First-principles data

Task: estimate the DFT-r2SCAN result for Zr2Ag (space group I4/mmm, No. 139).
Answer: 4d-projected local density of states at the Fermi level per eV per zirconium atom 0.53 and 4d-projected local density of states at the Fermi level per eV per silver atom 0.036

Task: estimate the DFT-r2SCAN result for Sr3Rh2Ge7 (space group Cmmm).
Answer: R(450 nm) 45 %, R(550 nm) 52 %, R(633 nm) 57 % and R(650 nm) 59 %

Task: estimate the DFT-r2SCAN result for InTaO4 (space group C2/m).
Answer: volume per atom 14 A^3/atom
When InTaO4 (P2/c) is measured, the volume is 11.98 Å³/atom (diffraction).

Task: estimate the DFT-r2SCAN result for Pd2CuSb (space group Fm-3m, No. 225).
Answer: n(Sb 5p) per atom summed over filled states 3.4 and normalized first moment of the occupied Sb 5p projected density of states about E_F -4.54 eV

Task: estimate the DFT-r2SCAN result for Ag3Al4 (space group Imm2).
Answer: lightness in the CIE L*a*b* color space 90, CIE a* 0.00, CIELAB yellow-blue coordinate b* 0.00 and CIELAB chroma C* 1

Task: estimate the DFT-r2SCAN result for Rh4Sn3Ge (space group Pm, No. 6).
Answer: enthalpy of formation -0.5 eV/atom

Task: estimate the DFT-r2SCAN result for BaAg2In9 (space group P6/mmm).
Answer: Im ε_inter at ħω = 3 eV 7.1 and Im ε_inter at ħω = 5 eV 2.0

Task: estimate the DFT-HSE06 result for the XPS Nb 3d5/2 signal of LaNb7O19 (space group P321, No. 150).
Answer: E_B referred to the valence-band maximum (VBM) 203.43 eV

Q: What does DFT-HSE06 give for N on O's site next to N on O's site in monoclinic HfO2 (space group P21/c) (remark: another spin is within 0.1 eV)?
A: The total magnetic moment in charge state +2 is 2 μ_B.

Q: What does DFT-HSE06 give for the (110) surface of K3BP2 (space group C2/c) (ending in P over K, from the bulk band edges)?
A: The E_vac − E_VBM is 4.0 eV.

Task: estimate the r2SCAN+rVV10 result for P4/nmm LaCuOSe (102) grown on Pm-3m BaSnO3 (110).
Answer: work of separation (WoS) 1.18 J m⁻², shortest interatomic distance across the interface 2.37 Å and interface dipole potential step ΔV -0.395 eV

Task: estimate the DFT-r2SCAN result for BaGa2Sn (space group Pnma, No. 62).
Answer: ρλ along the worst axis 76.6 ×10⁻¹⁶ Ω m²

Task: estimate the r2SCAN+U result for MgCr2O6 (space group Amm2, No. 38).
Answer: bulk modulus divided by modulus of rigidity 3.13, speed of sound (longitudinal) 5.80 km s⁻¹, v_t 2.75 km s⁻¹, mean sound velocity v_m 3.09 km s⁻¹, θ_Debye 377 K and minimum lattice thermal conductivity 1.1 W/mK

Task: estimate the DFT-HSE06 result for ScTiGeN (space group P-3m1, No. 164) (remark: without LO-TO splitting).
Answer: highest-frequency Γ mode without LO–TO splitting 567 cm^-1

Q: What does HISS give for Mg2ZrRh (space group I4/mmm, No. 139)?
A: The density of states within about 0.2 eV of the Fermi energy is 0.396 states/eV per atom.

Q: What does MACE-MPA-0 (machine-learned potential) give for Pd2AuCu (space group P4/mmm, No. 123)?
A: The lowest q = 0 optical phonon frequency ν_opt (minus sign if imaginary) is 91.50 cm^-1.